Simulation summary

compound	symmetry	theory	result	lab value
SrFeIrO6	P312	hybrid DFT (HSE06)	calculated direct band gap 1.36 eV	-
CaTa4O11	P6322	DFT (r2SCAN)	calculated direct band gap 4.15 eV; calculated electronic band gap Eg with SOC included 3.88 eV	band gap 4.5 eV (optical transmission), band gap 4.4 eV (powder)
CdBi4S7	Cm, No. 8	r2SCAN+rVV10	calculated direct band gap 1.43 eV; calculated electronic band gap Eg with SOC included 0.65 eV	-
selenium dioxide	Cc, No. 9	hybrid DFT (HSE06)	calculated direct band gap 4.70 eV; calculated electronic band gap Eg with SOC included 4.38 eV	-
Ti2Be4O7	Cmc21, No. 36	DFT (r2SCAN)	calculated direct band gap 0.62 eV	-
CsAgI2	C2/c	hybrid DFT (HSE06)	calculated direct band gap 3.55 eV	-
PON	I212121	hybrid DFT (HSE06)	calculated direct band gap 7.24 eV	-
ordered Mg0.75Zn0.25O	Cmmm, No. 65	hybrid DFT (HSE06)	calculated direct band gap 5.34 eV; mass density 4.47 g/cm³; decomposition energy ΔEd (compound minus competing phases) 31 meV atom⁻¹	-
C38H30S2	P-1	r2SCAN+rVV10	calculated direct band gap 1.12 eV	-
InZnAsSe	Pmn21, No. 31	hybrid DFT (HSE06)	calculated direct band gap 1.03 eV	-
ZnCd2SrSe4	I-4, No. 82	hybrid DFT (HSE06)	calculated direct band gap 2.12 eV	-
HgLi2SiO4	I-42m, No. 121	hybrid DFT (HSE06)	calculated direct band gap 3.77 eV; calculated electronic band gap Eg with SOC included 2.69 eV; calculated minimum direct band gap with spin-orbit coupling 3.74 eV	-
FeScGaAlN4	Cm	DFT (r2SCAN)	calculated direct band gap 0.22 eV	-
In2BaO4	P21/c, No. 14	DFT (PBE)	calculated direct band gap 1.27 eV	band gap 2.8 eV (monoclinic, powder, diffuse reflectance)
tricalcium aluminate	R-3, No. 148	hybrid DFT (HSE06)	calculated direct band gap 5.23 eV; mass density 2.99 g/cm³; decomposition energy ΔEd (compound minus competing phases) 42 meV atom⁻¹	Ca3Al2O6 (Pa-3): density 3.038 g/cm³
K5SnP3	P21/c	hybrid DFT (HSE06)	calculated direct band gap 1.77 eV	-